Calculated properties

| compound | space group | system | method | remark | result | lab value |
|---|---|---|---|---|---|---|
| hexagonal BaPd4Ga6 intermetallic | P-6m2, No. 187 | - | r²SCAN | - | interband ε2 (3 eV) 9.2; interband ε2 (5 eV) 6.2 | - |
| orthorhombic Ca2IrPtSn4 intermetallic | Amm2, No. 38 | - | r²SCAN | - | interband ε2 (0.5 eV) 39; interband ε2 (0.75 eV) 28; interband ε2 (1 eV) 21; interband ε2 (1.25 eV) 22; interband ε2 (1.5 eV) 20; interband ε2 (2 eV) 17 | - |
| trigonal Sr3Cr2NbO9 (strontium chromium niobium oxide) | P-3m1, No. 164 | - | r2SCAN+U | - | nearest neighbours (Cr–O) 1.92 Å; nearest neighbours (Nb–O) 1.97 Å; nearest neighbours (Sr–O) 2.70 Å | - |
| tetragonal AgMg2AlS4 (silver magnesium aluminum sulfide) | I-42m, No. 121 | - | r²SCAN | signs depend on the cell's orientation | Pockels coefficient (r63) 0.65 pm/V; Pockels coefficient (r41) 0.51 pm/V | - |
| orthorhombic LaAl4 intermetallic | Imma, No. 74 | - | r²SCAN | - | mean Bader basin volume (La) 23.2 Å³; mean Bader basin volume (Al) 20.3 Å³ | - |
| tetragonal HgAu2F8 (mercury gold fluoride) | P4/mcc, No. 124 | hole carriers | r2SCAN + spin-orbit coupling | - | Seebeck coefficient at 300 K (doping 1e+18 per cm³) 715 μV/K; Seebeck coefficient at 300 K (doping 1e+19 per cm³) 517 μV/K; Seebeck coefficient at 300 K (doping 1e+20 per cm³) 322 μV/K; Seebeck coefficient at 300 K (doping 1e+21 per cm³) 153 μV/K | - |
| RbGdSe2 | R-3m | at 300 K | r2SCAN+rVV10 | - | lattice thermal conductivity (a) 4.0 W/(m K); lattice thermal conductivity (b) 4.0 W/(m K); lattice thermal conductivity (c) 2.2 W/(m K) | - |
| hexagonal Ti2SnN (titanium tin nitride) | P63/mmc, No. 194 | (10-11) facet | r²SCAN | - | surface energy 1.40 J/m² | - |
| tetragonal Ca2Pd5Bi intermetallic | I4mm, No. 107 | - | r²SCAN | - | unscreened plasma energy of free electrons 3.67 eV; least unscreened plasma energy over polarisations 3.53 eV; lowest plasmon 8.88 eV; plasmonic quality −ε1/ε2 at 633 nm 0.07; sunlight absorbed by an opaque piece 42 %; daylight through a 10 nm film 29 % | - |
| chalcopyrite BeGeN2 | - | - | HSE06 | - | theoretical least direct gap 4.51 eV; theoretical band gap with spin-orbit coupling 4.46 eV | BeGeN2 (Pmc21): band gap 4.9 eV (powder, diffuse reflectance) |
| glassy SnO2-In2O3 (31.6 mol% In2O3, balance SnO2) | - | - | r2SCAN+rVV10 | a learned potential made the glass; this method failed its lab check; its conductivities tend to be low | Allen-Feldman thermal conductivity (100 K) 0.436 W/(m K); Allen-Feldman thermal conductivity (150 K) 0.578 W/(m K); Allen-Feldman thermal conductivity (200 K) 0.678 W/(m K); Allen-Feldman thermal conductivity (250 K) 0.748 W/(m K); Allen-Feldman thermal conductivity (400 K) 0.857 W/(m K); Allen-Feldman thermal conductivity (500 K) 0.890 W/(m K) | - |
| cubic RbLi4Zn3F12 (rubidium lithium zinc fluoride) | Im-3, No. 204 | - | r²SCAN | - | theoretical band gap 0.00 eV | - |
| trigonal In2Al2NP3 | P3m1, No. 156 | - | LAK | - | energy of formation -0.34 eV per atom | - |
| tetragonal Ba2SnSbO6 | P4/mmm, No. 123 | - | r2SCAN+rVV10 | - | bulk modulus 148 GPa | - |
| monoclinic CaNi7Al16O32 (calcium nickel aluminum oxide) | Cm, No. 8 | - | r2SCAN+U | - | shear modulus 53 GPa; Young's modulus 147 GPa | - |
| orthorhombic HfCr2CP | Cmcm, No. 63 | - | r²SCAN | - | quadrupole coupling size (Cr) 10.0 MHz; highest NQR line (Cr) 5.34 MHz; field gradient Vzz (C) -3.16 ×10²¹ V/m²; field gradient's asymmetry (C) 0.32; field gradient Vzz (P) 4.13 ×10²¹ V/m²; field gradient's asymmetry (P) 0.15 | - |